With MS2, we obtain for Nb2AlC MAX phase (P63/mmc) a longitudinal velocity of sound of 7.35 km/s, a transverse speed of sound of 4.36 km/s and a characteristic Debye temperature Θ of 588 K. When Nb2AlC (P63/mmc) is measured, the longitudinal speed of sound is 7.125 km/s (polycrystal, ultrasonic speeds of sound), the transverse speed of sound is 4306 m/s (211 MAX phase) and the Debye temperature is 540 K (polycrystal, calorimetric, low-temperature heat capacity).
Calculations on rhombohedral Bi2Te3 (R-3m) with optB88-vdW yield a longitudinal velocity of sound of 2.59 km/s, a transverse speed of sound of 1.51 km/s and a characteristic Debye temperature Θ of 145 K. In the lab, Bi2Te3 (R-3m) shows a longitudinal speed of sound of 2.8 km/s (polycrystal, 300 K, resonant ultrasound), a transverse speed of sound of 1.55 km/s (polycrystal, 300 K, resonant ultrasound) and a Debye temperature of 155 K (calorimetric, near 0 K, from T^3 law).
Calculations on a-B0.7Al0.3O0.879N0.414 with r²SCAN+rVV10 (remark: a learned potential made the glass) yield a longitudinal sound velocity v_l of 6.88 km/s and a v_T of 3.90 km/s.
With r²SCAN+rVV10, we obtain for a-Si0.59Sr0.24B0.17O0.607N0.712 (remark: a learned potential made the glass) a longitudinal sound velocity v_l of 6.40 km/s and a v_T of 3.59 km/s.
Calculations on a-Al0.54B0.26Si0.2O0.64N0.64 with r²SCAN+rVV10 (remark: a learned potential made the glass) yield a longitudinal sound velocity v_l of 8.43 km/s and a v_T of 4.71 km/s.
With r²SCAN+rVV10, we obtain for amorphous 66.7SiO2-30B2O3-3.3K2O (mol%) (remark: a learned potential made the glass; the cells have voids) a longitudinal sound velocity v_l of 4.51 km/s and a v_T of 2.73 km/s.
With vdW-DF-cx, we obtain for NdGaO3 (Pnma) a longitudinal velocity of sound of 6.20 km/s, a transverse speed of sound of 3.32 km/s and a characteristic Debye temperature Θ of 486 K. Measurements on it find a Debye temperature of 514.2 K (77 K, from elastic constants, ultrasonic elastic constants).
With MS2, we obtain for marcasite-type iron diselenide (Pnnm) a longitudinal velocity of sound of 5.91 km/s, a transverse speed of sound of 3.72 km/s and a characteristic Debye temperature Θ of 478 K. When FeSe2 (Pnnm) is measured, the Debye temperature is 366 K (calorimetric, near 0 K, from T^3 law).